r2SCAN gives ZrTaC2 in P4/mmm a volume per atom of 12 Å3/atom. r2SCAN+rVV10 predicts that Ca4SbI5 in C2/m, no. 12 has a volume per atom of 38 Å3/atom. r2SCAN+rVV10 gives 2H-GaS a volume per atom of 22 Å3/atom. When it is measured, the volume is 21.57 Å³/atom (diffraction). PBEsol gives ordered Cs0.5Na0.5SnSb in P-3m1, no. 164 a volume per atom of 34 Å3/atom. MACE-MPA-0+D3(BJ) (machine-learned potential) gives AcF2I in P-3m1, no. 164 a volume per atom of 23 Å3/atom. r2SCAN gives VNi2Si2 in I4/mmm, no. 139 a volume per atom of 12 Å3/atom. r2SCAN gives Ca2GeO4 in Cmce a volume per atom of 12 Å3/atom. Experiment gives Ca2GeO4 (Pnma) a volume of 14.46 Å³/atom (295 K, diffraction). LDA gives MgPb2SnTe2S2 in P2/m, no. 10 a volume per atom of 27 Å3/atom. r2SCAN+rVV10 predicts that C7H7ClO4 in P-1, no. 2 has a volume per atom of 10 Å3/atom. When it is measured, the volume is 10.36 Å³/atom (120 K, diffraction). HSE06 gives Sr3Sb2O8 in R-3m, no. 166 a volume per atom of 16 Å3/atom. rev-vdW-DF2 gives TiTe2 in P63mc a volume per atom of 27 Å3/atom. Experimentally, TiTe2 (P-3m1) has a volume of 26.76 Å³/atom (diffraction). AM05 gives Cd6Cu in R-3, no. 148 (remark: doubtful: it relaxed to a cell whose proportions differ from the given one's by over 8%) a volume per atom of 19 Å3/atom. HSE06 predicts that ordered In0.125Ga0.375Al0.5As in C2, no. 5 has a volume per atom of 24 Å3/atom. PET-OMat-S (machine-learned potential) predicts that Ag2LaZn3 in P6/mmm has a volume per atom of 20 Å3/atom. r2SCAN predicts that Y6CP2Te3 in C2/m, no. 12 has a volume per atom of 25 Å3/atom. HSE06+D3 predicts that Ba3PbBr4F4 in P4mm, no. 99 has a volume per atom of 24 Å3/atom. PBEsol gives YLaCu in Cmcm, no. 63 a volume per atom of 26 Å3/atom. PBEsol predicts that NaAuBaTeSe in P2, no. 3 (uniaxially strained by -1.6% along [010]) has a volume per atom of 32 Å3/atom. MACE-MPA-0 (machine-learned potential) predicts that chalcopyrite CdSiP2 has a volume per atom of 22 Å3/atom. rev-vdW-DF2 gives ordered Hf0.5Zr0.5S2 in P-3m1, no. 164 ((0001) in-plane biaxial strain of +1.5%) a volume per atom of 23 Å3/atom. r2SCAN+U gives BiCrOsO6 in P-31c a volume per atom of 12 Å3/atom. r2SCAN+rVV10 gives a random solid solution of Cu2GeTe0.733Se2.267 in Imm2, no. 44 a volume per atom of 22 Å3/atom. r2SCAN predicts that LaAl3(BO3)4 in R32 has a volume per atom of 9 Å3/atom. r2SCAN gives tulameenite (FePt2Cu) a volume per atom of 14 Å3/atom.